Calculated properties

Q: What does r2SCAN+rVV10 give for S4 Sn3 Sr1 (Pm)?
A: The cell volume per atom is 25 Å3/atom.

Task: estimate the r2SCAN result for Ag4(SO4)Te (P213).
Answer: cell volume per atom 17 Å3/atom

Q: What does PBEsol give for Cd1 Pb2 Sn1 Te4 (R3m) (20% unlike-species pairs, R3m ordering)?
A: The cell volume per atom is 31 Å3/atom.

Task: estimate the r2SCAN+U result for Mn3 O16 P4 Sn1 (Pm).
Answer: cell volume per atom 12 Å3/atom

Task: estimate the r2SCAN+rVV10 result for K4SeS (R-3m).
Answer: cell volume per atom 35 Å3/atom

Task: estimate the r2SCAN+rVV10 result for Re2 S1 Se2 Te1 (P-1).
Answer: cell volume per atom 22 Å3/atom

Task: estimate the HSE06 result for Cu2 Ge1 O3 (Amm2).
Answer: cell volume per atom 15 Å3/atom

Q: What does r2SCAN+rVV10 give for Cd1 I4 Rb1 Tl1 (P21/m)?
A: The cell volume per atom is 42 Å3/atom.

Q: What does PBEsol give for Cr1 Rh10 V1 (Cm)?
A: The cell volume per atom is 13 Å3/atom.

Q: What does r2SCAN give for N2 O1 Zr2 (I4/mmm)?
A: The cell volume per atom is 18 Å3/atom.

Task: estimate the SevenNet-l3i5 (machine-learned potential) result for ordered V3W0.5Mo0.5 (P4/mmm).
Answer: cell volume per atom 14 Å3/atom

Task: estimate the PBEsol result for Hf3Si3N8 (R3).
Answer: cell volume per atom 11 Å3/atom

Q: What does r2SCAN+U give for Cd1 Mg14 Mn1 O16 (P4/mmm)?
A: The cell volume per atom is 10 Å3/atom.

Q: What does HSE06 give for C1 Ge2 Nb1 Pb2 (I-4m2)?
A: The cell volume per atom is 23 Å3/atom.

Q: What does r2SCAN give for Ba1 N4 U2 (Fd-3m)?
A: The cell volume per atom is 18 Å3/atom.

Q: What does r2SCAN give for Cl2 K1 Tl1 (R-3m)?
A: The cell volume per atom is 32 Å3/atom.

Q: What does OFR2 give for Z-phase NbCrN (uniaxial [001] strain of +1%)?
A: The cell volume per atom is 11 Å3/atom.
As measured, unstrained NbCrN (P4/nmm) has a volume of 11.36 Å³/atom (diffraction).

Q: What does MACE-MPA-0 (machine-learned potential) give for beta-W (uniaxial [110] strain of +0.5%)?
A: The cell volume per atom is 16 Å3/atom.
In the lab, unstrained W (Pm-3n) shows a volume of 16.42 Å³/atom (diffraction).

Q: What does r2SCAN give for Ba3Mg2PuO9 (P-3m1)?
A: The cell volume per atom is 14 Å3/atom.

Task: estimate the MACE-MPA-0+D3(BJ) (machine-learned potential) result for alpha-Bi2SeO5 (uniaxial [001] strain of -0.8%).
Answer: cell volume per atom 16 Å3/atom
Experiment gives unstrained Bi2SeO5 (Aem2) a volume of 15.91 Å³/atom (293 K, diffraction).

Task: estimate the r2SCAN result for YMnAl4 (F-43m).
Answer: cell volume per atom 18 Å3/atom

Task: estimate the r2SCAN result for BeSiAs2 (Amm2).
Answer: cell volume per atom 19 Å3/atom

Task: estimate the MS-PBEl result for TaAlRu3 (Cmcm).
Answer: cell volume per atom 14 Å3/atom

Task: estimate the r2SCAN result for Co1 Nb1 Si1 (F-43m).
Answer: cell volume per atom 15 Å3/atom

Q: What does r2SCAN+U give for Br6 Ce2 Cs1 (P-31m)?
A: The cell volume per atom is 46 Å3/atom.

Q: What does PBEsol give for Ga2Al2BiSb3 (C2)?
A: The cell volume per atom is 30 Å3/atom.

Task: estimate the r2SCAN result for Cu2 In1 Tm2 (P4/mbm).
Answer: cell volume per atom 20 Å3/atom

Task: estimate the r2SCAN+rVV10 result for C10H6Br4Cl2HgN2 (P-4b2).
Answer: cell volume per atom 15 Å3/atom

Q: What does r2SCAN give for Fe1 Ru1 Y1 (Imma)?
A: The cell volume per atom is 17 Å3/atom.

Task: estimate the r2SCAN result for CoPd3Si8 (Pm-3m).
Answer: cell volume per atom 15 Å3/atom

Q: What does LDA give for ordered AuBr0.5I0.5 (P-421m) (0.5 GPa)?
A: The cell volume per atom is 27 Å3/atom.

Q: What does PET-OMat-S (machine-learned potential) give for Al1 Ta10 Zn1 (C2/m)?
A: The cell volume per atom is 18 Å3/atom.